Computed values

At the r2SCAN+rVV10 level, Be9Sb2SiTe8 [Pmm2] shows a G of 42 GPa and a Young modulus of 102 GPa.
At the r2SCAN level, LaAlIrO6 [P-31c] shows a G of 57.3 GPa, a Young modulus of 153 GPa, a ν of 0.33, a density ρ of 6.53 g/cc, a bulk modulus of elasticity of 149 GPa and an elastic anisotropy (universal index) of 0.91.
At the r2SCAN level, Sr4Si23 [Pm-3n] shows a G of 48.6 GPa, a Young modulus of 122 GPa, a ν of 0.26, a density ρ of 3.07 g/cc, a bulk modulus of elasticity of 85.2 GPa and an elastic anisotropy (universal index) of 0.00.
According to r2SCAN, Ti2MgO5 [Cmcm] has a G of 39.0 GPa, a Young modulus of 104 GPa, a ν of 0.33, a density ρ of 3.17 g/cc, a bulk modulus of elasticity of 98.0 GPa and an elastic anisotropy (universal index) of 2.6. When it is measured, the Young's modulus is 241 GPa (polycrystal), the density is 3.58 g/cm³ and the bulk modulus is 158 GPa (karrooite, pseudobrookite type, disordered cations, isothermal, K' fixed at 4, high-pressure X-ray diffraction).